First-principles data

Task: estimate the r2SCAN+rVV10 with HSE06 band edges result for C vacancy in C10H6N2O4 in P-1 (site 2i at 0.06 0.34 0.18, in equilibrium with the phases into which the crystal would decompose).
Answer: defect formation energy of the 0 charge state for E_F at the valence band edge 0.09 eV

Q: What does DFT-r2SCAN give for Ta7Fe3B8 in P6/mmm, No. 191 (remark: metallic, and in good metals electrons carry most of the heat)?
A: The Pugh's ductility index (B/G) is 1.40, the longitudinal wave speed c_L is 6.52 km s⁻¹, the transverse speed of sound is 3.95 km s⁻¹, the average sound velocity is 4.36 km s⁻¹, the characteristic Debye temperature Θ is 586 K and the κ_L,min is 1.6 W/m·K.

Task: estimate the DFT-r2SCAN result for magnesium fluorotitanate in R-3, No. 148 (at 300 K).
Answer: lattice thermal conductivity κ_L 4.1 W/m·K, isotopically pure lattice thermal conductivity 4.2 W/m·K, phonon thermal conductivity for a grain size of 100 nm 3.8 W/m·K, lattice thermal diffusivity α_L 1.6 mm²/s, volumetric specific heat at constant volume 2.52 MJ/(m³ K) and anharmonic linewidth/frequency (heat-capacity-weighted, %) 3.1

Task: estimate the DFT-r2SCAN result for SrRh2 in Fd-3m.
Answer: absorption cross section per unit volume of a small sphere in water from 400 to 700 nm 21 μm²/μm³ and absorption cross section per unit volume of a small sphere in water from 700 to 1350 nm 3.4 μm²/μm³

Task: estimate the DFT-r2SCAN result for Zr2Cu3 in P4/nmm, No. 129.
Answer: volume dependence of the magnetic moment, ∂ln m/∂ln V 0.35 and B 129 GPa

Q: What does DFT-r2SCAN give for CaNi2Zn2 in I4/mmm, No. 139 (remark: metallic, and in good metals electrons carry most of the heat)?
A: The Pugh's ductility index (B/G) is 3.10, the longitudinal wave speed c_L is 4.58 km s⁻¹, the transverse speed of sound is 2.17 km s⁻¹, the average sound velocity is 2.45 km s⁻¹, the characteristic Debye temperature Θ is 288 K and the κ_L,min is 0.77 W/m·K.

Q: What does DFT-HSE06 give for the point defect Al_Be in La3BeAlS7 in P6_3, No. 173?
A: The (+1/0) defect level above the top of the valence band is 2.96 eV and the (+1/0) defect level below the bottom of the conduction band is 0.05 eV.

Q: What does Boltzmann equation in PET-MAD, on a structure that the potential relaxed and DFT didn't give for HgInAlSiAs4 in I-4, No. 82 (temperature: 300, grain: 50)?
A: The average lattice thermal conductivity at 300 K for a grain size of 50 nm (BTE, machine-learning potential) is 2.09 W/m·K.

Q: What does r2SCAN+U give for Ti8O13 in R-3?
A: The energy separation to the next valence band of the same spin is 0.05 eV.

Q: What does r2SCAN+rVV10 give for InGaAl2Br8 in P-3m1, No. 164?
A: The Ga quadrupolar coupling magnitude is 3.39 MHz, the highest ν_NQR(Ga) is 1.70 MHz, the principal component of the electric field gradient at the aluminum site is -1.08 ×10²¹ V/m², the EFG asymmetry (Al) is 0.00, the Al quadrupolar coupling magnitude is 3.84 MHz and the highest ν_NQR(Al) is 1.15 MHz.

Q: What does r2SCAN+rVV10 give for BiInS3 in P21/m (at 300 K)?
A: The frequency ω at which the normalized cumulative κ_L of 100 nm grains reaches 50% is 43 1/cm and the frequency ω at which the normalized cumulative κ_L of 100 nm grains reaches 90% is 167 1/cm.

Task: estimate the r2SCAN+rVV10 result for BiInTe in Pnma, No. 62 (at 600 K).
Answer: a-axis lattice thermal conductivity 0.92 W/m·K, κ_ph ∥ b 1.9 W/m·K and lattice thermal conductivity κ_l in the c direction 0.55 W/m·K

Q: What does DFT-r2SCAN give for CrMn2Co in Fm-3m, No. 225?
A: The μ_Cr is -2.90 μ_B, the μ_Mn is 3.36 μ_B and the μ_Co is 1.59 μ_B.

Task: estimate the DFT-r2SCAN result for Zr2CSb in P63/mmc (remark: metallic, and in good metals electrons carry most of the heat).
Answer: electronic contribution to the thermal conductivity at 300 K (Wiedemann–Franz law) 27 W/m·K, Pugh's ductility index (B/G) 2.46, longitudinal wave speed c_L 5.50 km s⁻¹, transverse speed of sound 2.83 km s⁻¹, average sound velocity 3.17 km s⁻¹, characteristic Debye temperature Θ 359 K and κ_L,min 0.90 W/m·K

Q: What does r2SCAN+rVV10 give for the orthorhombic WTe2(001)/ilmenite-type CaSnO3(01-12) interface?
A: The closest atomic contact across the interface is 3.09 Å and the interface dipole is 0.0219 eV.

Task: estimate the r2SCAN+rVV10 result for GaSn4Se6 in Cc, No. 9.
Answer: plasma energy 1.75 eV, Fermi velocity v_F (rms) 5.04 ×10⁵ m/s, λ × ρ_0 82.9 ×10⁻¹⁶ Ω m², minimum plasma frequency 0.37 eV, maximum plasma frequency 2.63 eV and resistivity scaling figure of merit ρλ for the best axis 37.0 ×10⁻¹⁶ Ω m²

Q: What does DFT-r2SCAN give for BaPd2P4 in I4/mmm, No. 139?
A: The plasma energy is 2.85 eV, the Fermi velocity v_F (rms) is 5.03 ×10⁵ m/s, the λ × ρ_0 is 32.0 ×10⁻¹⁶ Ω m², the minimum plasma frequency is 2.54 eV, the maximum plasma frequency is 2.99 eV and the resistivity scaling figure of merit ρλ for the best axis is 29.5 ×10⁻¹⁶ Ω m².

Task: estimate the DFT-HSE06 result for rubidium iodate in Pmn2_1, No. 31.
Answer: strong-absorption onset (α = 10 μm⁻¹) 3.980 eV, power reflection coefficient at 589 nm 12.40 %, index of refraction at 589 nm 2.087, absorption index k at 589 nm 0.000, index of refraction at 193 nm 1.912 and absorption index k at 193 nm 0.869

Task: estimate the r2SCAN + spin-orbit coupling result for holes in AgGaSiO4 in I-4 (remark: The holes are so heavy that they may hop rather than move in bands, which the calculation assumes).
Answer: largest ratio of power factor to scattering time at 300 K 18 ×10¹⁰ W/(m K² s), largest ratio of power factor to scattering time at 600 K 20 ×10¹⁰ W/(m K² s) and largest ratio of power factor to scattering time at 900 K 17 ×10¹⁰ W/(m K² s)

Experimentally, Cu2CdSnS4 (I-42m) has a band gap of 1.38 eV.
Q: What does r2SCAN0 give for copper cadmium tin sulphide in C2, No. 5?
A: The calculated electronic band gap is 2.11 eV.

Task: estimate the r2SCAN+U and HSE06 result for Zn3Mn9O16 in P-4m2, No. 115.
Answer: band center of the strongest IR absorption 500 1/cm, absolute infrared intensity of the most intense band 10153 km/mol, total infrared absorption intensity 18330 km/mol and max. polar LO freq. 721 1/cm

Q: What does r2SCAN with HSE06 band edges give for the point defect N_O in Ba4Nb2TeO12 in R3m, No. 160 (site 9b at 0.17 0.83 0.33)?
A: The number of singly occupied orbitals in the +2 charge state is 1, the number of singly occupied orbitals in the +1 charge state is 2, the number of singly occupied orbitals in the 0 charge state is 1 and the number of singly occupied orbitals in the -1 charge state is 0.00.

Task: estimate the TASK result for W3MoO12 in I4mm (+2.4% uniaxial strain along [100]).
Answer: strong-absorption onset (α = 10 μm⁻¹) 2.327 eV, power reflection coefficient at 589 nm 24.12 %, index of refraction at 589 nm 2.901, index of refraction at 193 nm 1.281 and absorption index k at 193 nm 1.176

Task: estimate the DFT-HSE06 result for In2AlGaSe4 in I-42m, No. 121.
Answer: electronic density of states near the Fermi level (within about 0.2 eV) 0.067 states/eV per atom